compound, space group, case, functional, remark, result, observed
SnHgCu2S3Te, "Cm, #8", shear strain of +5.4% between the [001] and [010] directions, DFT-HSE06, doubtful, calculated smallest direct gap 0.498 eV, -
TiZn6Al, Cmmm, -, DFT-r2SCAN, -, colour CIELAB (L*) 83; colour CIELAB (a*) 1; colour CIELAB (b*) 1; colour CIELAB (C*) 1, -
TaSr2O3N, "Immm, #71", -, DFT-r2SCAN, -, volume 14.7 Å³ per atom, -
InBiSe2, "C2, #5", -, DFT-r2SCAN, -, bulk modulus 20 GPa, -
GaCdPt2, "P4/mmm, #123", -, DFT-r2SCAN, -, phonon-limited resistivity at 300 K 6.8 μΩ cm, -
Al3Ir2Rh, "P4/mmm, #123", -, DFT-r2SCAN, -, colour CIELAB (L*) 72; colour CIELAB (a*) 2; colour CIELAB (b*) 5; colour CIELAB (C*) 5, -
VNi2Ir2, C2/m, -, DFT-r2SCAN, -, volume 12.5 Å³ per atom, -
dolomite-type CaSnB2O6, -, calculated at 600 K, DFT-r2SCAN, -, median free path (heat carriers) 21 nm; median speed (heat carriers) 3.5 km/s; median lifetime (heat carriers) 5.1 ps, -
Co5BaAs3, "Cmcm, #63", -, DFT-r2SCAN, -, magnetic moment 0.00 μB per atom, -
LiO, "P4_2/mnm, #136", P = 12 GPa, DFT-HSE06, -, calculated band gap 5.63 eV, "LiO (P63/mmc) at ambient pressure: optical gap 3.0 eV (powder, 295 K, UV/Vis diffuse reflectance)"
PtCoV2H, "P4/mmm, #123", -, DFT-r2SCAN, -, resistivity times mean free path along worst axis 14.4 ×10⁻¹⁶ Ω m²; spin polarisation of current -3 %, -
VRbCs2Cl6, "Fm-3m, #225", -, DFT-HSE06, -, sizes of the largest moments within atomic spheres (V) 1.75 μB, -
MoInO4, "Cmmm, #65", -, r2SCAN+U, -, magnetic moment 0.17 μB per atom, -
C12H16CaK2N12O16, "C2/m, #12", "substitutional S on the N site, Wyckoff position 4g (0, 0.15, 0), in equilibrium with the host's decomposition products", r2SCAN+rVV10 with HSE06 band edges, further charges may be stable, formation energy with Fermi level at valence band top (charge 0) 4.12 eV; formation energy with Fermi level at valence band top (charge -1) 7.82 eV, -
SnNi3, "P6_3/mmc, #194", uniaxial strain ∥ [1-100]: +2.4%, DFT-PBEsol, -, "density of states within about 0.2 eV of the Fermi level 0.617 states/eV per atom; energy relative to the unstrained cell 4.792 meV/atom; uniaxial stress, positive in tension 4.997 GPa", -
Al4Pt3RhCa2, "P-4m2, #115", -, DFT-r2SCAN, -, shear modulus 37.4 GPa; Young's modulus 101 GPa; Poisson ratio 0.36; density 7.90 g/cm³; hydrostatic bulk modulus 117 GPa; universal anisotropy index 0.21, -
Ge5SSe2Te2, "Cm, #8", -, MGGAC, -, calculated smallest direct gap 0.877 eV, -
ThTl2As2O6, "C2/m, #12", -, r2SCAN+rVV10, -, field gradient Vzz (Tl) -3.51 ×10²¹ V/m²; field gradient's asymmetry (Tl) 0.23; field gradient Vzz (Th) 24.9 ×10²¹ V/m²; field gradient's asymmetry (Th) 0.02; quadrupole coupling size (Th) 1875 MHz; highest NQR line (Th) 562 MHz, -
HfNiP, P63/mmc, -, DFT-r2SCAN, -, colour CIELAB (L*) 70; colour CIELAB (a*) 0.00; colour CIELAB (b*) -1; colour CIELAB (C*) 1, -
Np3K2RbS8, "Cm, #8", -, r2SCAN+rVV10 shifted to the HSE06 gap, -, calculated onset above band gap 0.06 eV; onset of direct absorption at 10 per μm 1.67 eV; direct absorption at 589 nm 11 per μm; efficiency of an ideal solar cell 0.5 μm thick by direct absorption 30.9 %, -
VNp2LiO8, "Cmmm, #65", -, DFT-r2SCAN, -, nearest neighbours (V–O) 1.84 Å; nearest neighbours (Np–O) 1.97 Å; nearest neighbours (Li–O) 1.99 Å, -
KAgMg2Cl6, C2/c, -, r2SCAN+rVV10, -, nearest neighbours (Mg–Cl) 2.32 Å; nearest neighbours (Ag–Cl) 2.47 Å; nearest neighbours (K–Cl) 3.02 Å, -
Cu2SrO4, "I4_1/a, #88", -, DFT-PBEsol, -, volume 11.9 Å³ per atom, -
Ba3GdFe2O9, P3m1, -, r2SCAN+U, -, electron mass (in the ab plane) 2.5 m_e; electron mass (along c) 12 m_e, -